ordered Hf0.5Zr0.5N [P4/nmm, no. 129]; PBEsol; resistivity ρ at 300 K: 12 uOhm cm
CaMg3Hg4 [Im-3m]; PBEsol; resistivity ρ at 300 K: 13 uOhm cm
hexagonal tantalum diboride, (11-20) biaxial strain, ε_∥ = -3%, ε_⊥ = 0; r²SCAN; resistivity ρ at 300 K: 8 uOhm cm; vs lab value: unstrained TaB2 (hexagonal, P6/mmm): resistivity = 37 μΩ cm
La3InI3 [Pm-3m]; r²SCAN; resistivity ρ at 300 K: 38 uOhm cm
ZrTa2Tc2Os [Pmma]; r²SCAN; resistivity ρ at 300 K: 5 uOhm cm
fcc calcium [Fm-3m, no. 225], under 1 GPa pressure; r²SCAN; resistivity ρ at 300 K: 7 uOhm cm; vs lab value: Ca (Fm-3m) at ambient pressure: resistivity = 3.36 μΩ cm (electrical conductivity)
AsNbSi [P4/nmm, no. 129]; PBEsol (remark: doubtful); resistivity ρ at 300 K: 40 uOhm cm; vs lab value: resistivity = 410 μΩ cm (300 K)
Ag2Sc [I4/mmm, no. 139]; PBEsol; resistivity ρ at 300 K: 9 uOhm cm